Within HSE12s, Ag10PtAu (Fmmm) is found to have a cell volume per atom of 18 Å³/atom. Within vdW-DF2, V3C (Cmcm) is found to have a cell volume per atom of 11 Å³/atom. Within r2SCAN meta-GGA, BaSc2TiRu2Ge (P4/nmm) is found to have a cell volume per atom of 21 Å³/atom. Within r2SCAN meta-GGA, HoPtSi (Pnma) is found to have a cell volume per atom of 18 Å³/atom. BaAs3 (C2/m) (-2% uniaxial strain along [001]) was studied in r2SCAN meta-GGA, where its cell volume per atom equals 28 Å³/atom. Zr6WSb2 (P-62m) was studied in HSE06 hybrid DFT, where its cell volume per atom equals 22 Å³/atom. Mg6TeS5 (Cm) was studied in r2SCAN meta-GGA, where its cell volume per atom equals 24 Å³/atom. Within HSE06 hybrid DFT, CaTiGe2O7 (C2) (-1% biaxial strain in the (001) plane) is found to have a cell volume per atom of 12 Å³/atom. Within HSE06 hybrid DFT, RbPbSbCl6 (P312) is found to have a cell volume per atom of 37 Å³/atom. Within PET-MAD-S 1.6 (machine-learned potential), CaMgS2 (P4/mmm) is found to have a cell volume per atom of 21 Å³/atom. Within r2SCAN meta-GGA, HfTi2Ni2Pd2As4 (Pm) is found to have a cell volume per atom of 16 Å³/atom. Within r2SCAN meta-GGA, orthorhombic OsB2 is found to have a cell volume per atom of 9 Å³/atom. In the lab, it shows a volume of 9.14 Å³/atom (diffraction). Cs4SrH6 (R-3c) was studied in r²SCAN+rVV10, where its cell volume per atom equals 27 Å³/atom. SrAg2F8 (I-4) was studied in r2SCAN meta-GGA, where its cell volume per atom equals 14 Å³/atom. Within HSE06+D3, N2SeS2Cl (Pbca) is found to have a cell volume per atom of 20 Å³/atom. NbPS6 (I41/acd) was studied in r²SCAN+rVV10, where its cell volume per atom equals 26 Å³/atom.